First-principles data

When FeRh3Al2 (P4/mmm) is calculated with PBEsol, the a-axis lattice constant is 2.955 angstrom, the c lattice constant is 8.976 angstrom, the calculated density is 8.869 g/cc, the nearest-neighbor distance averaged over all atoms is 2.558 angstrom, the distance from aluminum to the closest atom in its first coordination shell is 2.546 angstrom and the maximum first-shell bond length around aluminum is 2.579 angstrom.

Measurements on MgH2 (P42/mnm) find a = 4.503, c = 3.012 Å (α, rutile type). When rutile-type magnesium hydride is calculated with optB88-vdW, the a-axis lattice constant is 4.502 angstrom and the c lattice constant is 2.995 angstrom.

When CeOs4P12 (Im-3) is measured, a = 8.063 Å (X-ray diffraction). When CeOs4P12 (Im-3) is calculated with HSEsol, the a-axis lattice constant is 8.009 angstrom.

We ran r2SCAN on a bismuth dopant on a silicon site in PtAl4Si (P4/mmm) (1 of 4 replaced) and found that its a-axis lattice constant is 4.307 angstrom, its c lattice constant is 5.867 angstrom, its mean dopant-site bond length (CN = 8) is 2.841 angstrom and its change in average atomic volume is 4.340 %.

When unstrained NbS2 (phase not stated) is measured, the density is 4.4 g/cm³. We ran r2SCAN+D3(BJ) on niobium disulfide (P63/mmc) (uniaxial strain ε = -2% along [11-20]) and found that its a-axis lattice constant is 3.350 angstrom, its c lattice constant is 23.63 angstrom, its calculated density is 4.603 g/cc, its nearest-neighbor distance averaged over all atoms is 2.463 angstrom, its distance from sulfur to the closest atom in its first coordination shell is 2.461 angstrom and its maximum first-shell bond length around sulfur is 2.478 angstrom.

When an antimony dopant on a zinc site in ZnIn3AsTe4 (P1) (1 of 4 replaced) is calculated with r2SCAN, the a-axis lattice constant is 6.216 angstrom, the lattice parameter b is 7.587 angstrom, the c lattice constant is 7.684 angstrom, the mean dopant-site bond length (CN = 4) is 3.020 angstrom and the change in average atomic volume is 1.727 %.

Measurements on unstrained LaNbO4 (monoclinic, C2/c) find a density of 5.906 g/cm³ (powder, X-ray density, XRD unit cell). We ran r2SCAN on LaNbO4 (I41/a) (+0.8% biaxial strain in the (001) plane) and found that its a-axis lattice constant is 5.450 angstrom, its c lattice constant is 11.54 angstrom, its calculated density is 5.730 g/cc, its nearest-neighbor distance averaged over all atoms is 1.976 angstrom, its distance from niobium to the closest atom in its first coordination shell is 1.869 angstrom and its maximum first-shell bond length around niobium is 1.869 angstrom.

We ran rev-vdW-DF2 on CsCdInTe3 (C2/c) and found that its a-axis lattice constant is 12.630 angstrom, its lattice parameter b is 12.633 angstrom, its c lattice constant is 24.610 angstrom and its crystallographic angle β is 97.40 °.